Computed values

Q: What does PBE give for cubic CaF$_2$ (space group #225) (P = 8 GPa)?
A: The Poisson's ratio (Hill) is 0.323, the polycrystalline P-wave velocity is 7.184 km s⁻¹, the v$_t$ (polycrystal) is 3.675 km s⁻¹ and the θ$_D$^el is 523.3 K.
Measurements on CaF2 (Fm-3m) at ambient pressure find a Debye temperature of 470 K (calorimetric, Debye fit near T = 0.3 theta). Measurements on CaF2 (cubic, Fm-3m) at ambient pressure find a Poisson's ratio of 0.29 (polycrystal, 293 K). Measurements on CaF2 (fluorite, Fm-3m) at ambient pressure find a longitudinal speed of sound of 6.655 km/s (298 K, Hill average of single-crystal constants, pulse ultrasonic) and a transverse speed of sound of 3.664 km/s (298 K, Hill average of single-crystal constants, pulse ultrasonic).

Task: estimate the r²SCAN result for cubic AlCV$_3$ (space group #221).
Answer: density ρ 5.03 g/cm³ and cohesive energy of the solid 5.39 eV/atom

Q: What does r²SCAN give for monoclinic O$_6$Sr$_2$TeZr (space group #12)?
A: The density ρ is 5.63 g/cm³, the E$_{hull}$ (compound itself excluded from the hull) is 162 meV per atom and the cohesive energy of the solid is 5.55 eV/atom.

Task: estimate the LDA result for HfNiSi (space group F-43m).
Answer: lowest q = 0 optical phonon frequency ν$_{opt}$ (minus sign if imaginary) 251.8 1/cm

Q: What does PBEsol give for tetragonal BrSb$_2$SiY$_4$ (space group #139)?
A: The electron-phonon-coupling-weighted log-average phonon energy is 14.6 meV and the λ × mean-squared phonon energy is 79 meV².

Task: estimate the VASP (PBE+U) result for Mg in 250 nm of Ga18In18N36, doped to 1e18 cm⁻³.
Answer: trap level above the valence band edge 0.1006 eV, base-10 logarithm of the SRH lifetime τ$_{SRH}$ -3.16 s, open-circuit potential 1.34 V and log₁₀ J$_d$ -28.4 A/cm²

Q: What does r²SCAN give for cubic Na$_2$O$_6$RuV (space group #225)?
A: The density ρ is 4.58 g/cm³, the cohesive energy of the solid is 4.88 eV/atom and the density of states at the Fermi energy is 0.092 per eV per atom.

Task: estimate the HSE06 result for orthorhombic Po$_2$Ru (space group #58).
Answer: theoretical VBM–CBM gap 0.2 eV

Task: estimate the r²SCAN result for Sr(O2)2 (space group I4/mcm).
Answer: net magnetization 0.0 μ_B/atom

Task: estimate the LDA result for an atomically thin sheet of trigonal HfO$_2$ (space group #164) (1-layer-thick film).
Answer: cleavage energy E$_{cl}$ 0.1 J m⁻²

Q: What does r2SCAN+rVV10 give for GaAlAs2 (space group R3m)?
A: The average volume per atom is 23 Å^3/atom.

Task: estimate the PBEsol result for rock-salt GeTe(100) surface (t$_{film}$ = 12.0 Å) (remark: doubtful: the cells may differ in a second way, such as a distortion that only some of them made, so their differences needn't come from the stated change).
Answer: specific surface energy 0.2 J m⁻²

Q: What does r2SCAN+rVV10 give for AgBe2InTe4 (space group I-42m)?
A: The density ρ is 5.66 g/cm³, the E$_{hull}$ (compound itself excluded from the hull) is 51 meV per atom and the cohesive energy of the solid is 3.29 eV/atom.

Task: estimate the r2SCAN+rVV10 result for orthorhombic Cl$_3$Tl(001) surface (space group #63) (remark: perhaps lowered by a distortion).
Answer: specific surface energy 0.1 J m⁻²

Q: What does PBE give for gamma-Ni$_2$O$_4$Si?
A: The density ρ is 5.19 g/cm³, the E$_{hull}$ (compound itself excluded from the hull) is 173 meV per atom and the cohesive energy of the solid is 5.29 eV/atom.
In the lab, it shows a density of 5.348 g/cm³ (γ (spinel), 296 K, X-ray diffraction).

Task: estimate the PBE result for Y2Hf5O13 (space group C2).
Answer: net magnetization 0.0 μ_B/atom

Q: What does r²SCAN give for hcp Y?
A: The average volume per atom is 33 Å^3/atom.
Experiment gives Y (P63/mmc) a volume of 33.01 Å³/atom (diffraction).

Task: estimate the optB86b-vdW result for rhombohedral AgTe$_3$ (space group #166).
Answer: average volume per atom 28 Å^3/atom
Experiment gives AgTe3 (R3m) a volume of 28.44 Å³/atom (diffraction).

Task: estimate the PBEsol result for trigonal Au$_2$InSn (space group #156).
Answer: average volume per atom 23 Å^3/atom

Q: What does MACE-MPA-0 (machine-learned potential) give for Li2Pd3SO8 (space group R-3m)?
A: The ΔH$_f$ is -0.9 eV/atom.

Task: estimate the r²SCAN result for LiVN2 (space group Pna21).
Answer: density ρ 3.18 g/cm³ and cohesive energy of the solid 4.97 eV/atom

Q: What does r2SCAN+U give for monoclinic AsFeO$_4$ (space group #14)?
A: The modulus of rigidity is 24 GPa and the Young's modulus is 60 GPa.

Task: estimate the r2SCAN+U result for cubic F$_6$K$_2$MoNa (space group #225).
Answer: density ρ 3.36 g/cm³
In the lab, it shows a density of 3.2 g/cm³ (elpasolite, powder).

Task: estimate the r2SCAN+U result for Li2CoF6 (space group P42/mnm).
Answer: maximum on-site magnetic moment 0.89 μ_B, magnetisation μ$_{0M}$ 0.00 T and min(E$_{non}$-FM) − E$_{FM}$ -1 meV per magnetic atom